Band gap: theory against experiment

### molybdomenite (PbSeO3)
| source | value | notes |
|---|---|---|
| experiment | 3.17 eV | - |
| PBE+rVV10L | 2.75 eV | calculated |
| DFT (PBE) | 2.82 eV | calculated |
| HSE06 hybrid DFT | 4.12 eV | calculated |
| r2SCAN meta-GGA | 3.45 eV | calculated |
| HSE06@PBE | 3.93 eV | calculated |
| optB88-vdW | 2.68 eV | calculated |
| DFT-LDA | 2.66 eV | calculated |
| DFT (PBEsol) | 2.78 eV | calculated |

### hetaerolite (ZnMn2O4)
| source | value | notes |
|---|---|---|
| experiment | 1.7 eV | spinel, p-type |
| DFT (PBEsol) | 0.64 eV | calculated |
| PBE+U | 1.32 eV | calculated |
| DFT (PBE) | 0.93 eV | calculated |
| HSE06 hybrid DFT | 3.09 eV | calculated |
| GW (G0W0 from r2SCAN) | 2.35 eV | calculated |
| SCAN | 1.46 eV | calculated |
| PBE0 | 3.86 eV | calculated |
| B3LYP | 3.36 eV | calculated |

### spinel CoGa2O4
| source | value | notes |
|---|---|---|
| experiment | 3.55 eV | optical gap, spinel, single crystal, pseudo-direct, optical absorption |
| DFT (PBE) | 0.78 eV | calculated |
| r2SCAN+U | 2.64 eV | calculated |
| r2SCAN+U+rVV10 | 2.62 eV | calculated |
| rSCAN | 1.25 eV | calculated |
| r2SCAN meta-GGA | 1.73 eV | calculated |
| r2SCANh | 2.90 eV | calculated |
| HSE06 hybrid DFT | 3.57 eV | calculated |
| DFT (PBEsol) | 0.45 eV | calculated |

### CaSnN2 (R-3m)
| source | value | notes |
|---|---|---|
| experiment | 2.3 eV | UV-vis diffuse reflectance |
| DD-r2SCANH with spin-orbit coupling | 3.18 eV | calculated |
| HSE06 hybrid DFT | 2.77 eV | calculated |
| r2SCAN meta-GGA | 2.16 eV | calculated |
| DFT-LDA | 1.59 eV | calculated |
| vdW-DF3-opt2 | 1.54 eV | calculated |
| DFT (PBE) | 1.45 eV | calculated |
| DFT (PBEsol) | 1.65 eV | calculated |
| r2SCANh | 2.89 eV | calculated |